Experimental results

composition & method & conventional cell volume [Å³] \\
\hline
Na3BP2O8 (C2/c, Z = 8, diffraction) & experiment & 1319 \\